Calculated properties

r2SCAN meta-GGA run on Heusler TiRu2Sn finished: lowest optical phonon at the zone centre (negative if imaginary) = 213.7 cm⁻¹, mean linear thermal expansion coefficient at 300 K = 6.872 10⁻⁶/K, mean Grüneisen parameter at 300 K = 1.865, heat capacity at constant pressure at 300 K = 93.56 J/(mol K), entropy at 298.15 K = 113.96 J/(mol K)
DFT (PBEsol) run on tetragonal gallium nitride (GaN) (space group P42/mnm, no. 136) finished: lowest optical phonon at the zone centre (negative if imaginary) = 76.68 cm⁻¹, mean linear thermal expansion coefficient at 300 K = 3.742 10⁻⁶/K, mean Grüneisen parameter at 300 K = 0.782, heat capacity at constant pressure at 300 K = 35.90 J/(mol K), entropy at 298.15 K = 33.70 J/(mol K); vs observed: GaN (P63mc): heat capacity 35.2 J/(mol K), standard entropy 36.5 J/(mol K) (powder, 298 K, heat-capacity calorimetry); GaN (hexagonal, P63mc): linear thermal expansion coefficient 5.59 10⁻⁶/K (used for in-plane mismatch)
r2SCAN meta-GGA run on LaAgGa5 (space group P4/mmm) finished: energy above hull = 167 meV/atom, cohesive energy = 3.26 eV/atom, states at Fermi level = 0.40 per eV per atom, unenhanced Sommerfeld coefficient = 6.65 mJ/(mol K²), density = 6.80 g/cm³
r2SCAN meta-GGA run on monoclinic sodium yttrium oxide (NaYO2) (space group C2/c, no. 15) finished: vibrational entropy (50 K) = 4.0 J/(mol K), vibrational entropy (100 K) = 19.2 J/(mol K), vibrational entropy (200 K) = 56.4 J/(mol K), vibrational entropy (298 K) = 87.2 J/(mol K), vibrational entropy (600 K) = 150.8 J/(mol K), vibrational entropy (1000 K) = 200.4 J/(mol K)
PBEsol+DMFT run on orthorhombic copper chromium selenide (Cu2CrSe4) (space group Aem2, no. 39) finished: electronic heat capacity coefficient γ = 40.614 mJ/(mol K²)
r2SCAN+rVV10 run on CaLa2Sb2 (space group P4/mbm) finished: energy above hull = 0.0 meV/atom, cohesive energy = 4.52 eV/atom, states at Fermi level = 0.30 per eV per atom, unenhanced Sommerfeld coefficient = 3.55 mJ/(mol K²), density = 5.79 g/cm³, formation energy with spin-orbit coupling = -1.274 eV/atom
r2SCAN meta-GGA run on hexagonal Mg-Sn compound Mg7Sn (space group P-6m2, no. 187) finished: energy above hull = 54 meV/atom, cohesive energy = 1.95 eV/atom, states at Fermi level = 0.43 per eV per atom, unenhanced Sommerfeld coefficient = 8.08 mJ/(mol K²), density = 2.66 g/cm³, formation energy with spin-orbit coupling = -0.043 eV/atom
PBEsol+DMFT run on Ti5Nb4Al (space group P4/mmm) finished: electronic heat capacity coefficient γ = 51.95 mJ/(mol K²)